Computed values

vistepite (Mn4SnH2Si4B2O18) | r2SCAN+U | magnitude of the spin contribution to the manganese magnetic moment in the presence of SOC: 4.23 μ_B
andalusite (Al2SiO5), positive charge carriers (holes) | HSE06 with spin–orbit coupling | thermopower at 300 K for a doping level of 1e+18 cm⁻³: 678 uV/K | thermopower at 300 K for a doping level of 1e+19 cm⁻³: 480 uV/K | thermopower at 300 K for a doping level of 1e+20 cm⁻³: 287 uV/K | thermopower at 300 K for a doping level of 1e+21 cm⁻³: 127 uV/K
chalcopyrite AgFeSe2 | HSEsol | volume per atom: 23.6 Å³/atom
Hg3OCl4 [P213, No. 198] | DFT-r2SCAN | volume per atom: 25.3 Å³/atom; vs measured: volume = 24.81 Å³/atom (diffraction)